formula	space group	system	theory	result	expt.
Cu–0.39 at.% Zr alloy (30 nm grain size, Σ5(310) GBs)	-	-	VASP (PBEsol) with Borisov's relation	intragranular solute content Xg 0.014 at%; energy of segregation -1.75 eV	-
rhombohedral Sn2P2Se6	R-3, rhombohedral	-	optB86b-vdW	crystal density 4.72 g/cm3; decomposition energy (negative if stable) 31 meV atom⁻¹	Sn2P2Se6 (phase not stated): density 5.11 g/cm³ (monoclinic)
Ba2HfTiO6	Fm-3m	-	r²SCAN with independent particles and HSE06's gap, where absorption reaches 1 per μm	optical absorption edge taken at α = 1 μm⁻¹ 4.14 eV	-
monoclinic CuF2	P2_1/c, monoclinic	-	r2SCAN	magnetization M 0.0 μB/atom	-
Ca2SnO4	Pbam	(010) surface, 9.7 Å film	PBEsol	theoretical bandgap energy 2.7 eV	bulk Ca2SnO4 (Pbam): band gap 5.05 eV
trigonal CdPbS2	P3m1, trigonal	-	HSE06	theoretical smallest direct gap 2.647 eV	-
tetragonal Ni2LaB2C	I4/mmm, tetragonal	-	PET-OMAD-S (machine-learned potential)	elastic stiffness c44 27.98 GPa; Poisson's ratio (Hill) 0.354; longitudinal sound speed in the polycrystalline material 5.739 km/s; S-wave velocity of the polycrystalline material 2.726 km/s; elastic Debye temperature θD 405.2 K	Debye temperature 495 K (calorimetric, specific heat)
rhombohedral CrTl3KF5	R-3m, rhombohedral	-	r²SCAN+U	max. atomic moment 2.98 μB; saturation magnetization 0.00 T; E(lowest non-FM order) − E(FM) -205 meV per magnetic atom	-
(0 0 1)-oriented tetragonal Al2Rh4BaAs2 surface	I4/mmm, tetragonal	-	r2SCAN	E_surf 0.6 J/m^2	-
(10-10)-oriented hexagonal Al5Mo surface	P6_322, hexagonal	8.5 Å thick film	PBE	avg. NN distance rNN 2.677 Å; vertical distance between the film's topmost and bottommost nuclei 7.140 Å; shortest nearest-neighbor distance 2.609 Å	-
monoclinic Bi6Ca3Te2Cl8	C2/m, monoclinic	-	HSE06	theoretical Eg (direct) 1.75 eV	-
rhombohedral PdLiH2	R-3m, rhombohedral	-	r2SCAN	cell volume per atom 9 Å3/atom	-